Formula & Symmetry & Theory & V/N [Å^3/atom] & measured \\
\hline
NbRu3C & Pm-3m & r2SCAN+rVV10 & 13.0 & - \\
calcium cyanamide & No. 166 & DFT-r2SCAN & 14.6 & volume = 14.54 Å³/atom (diffraction) \\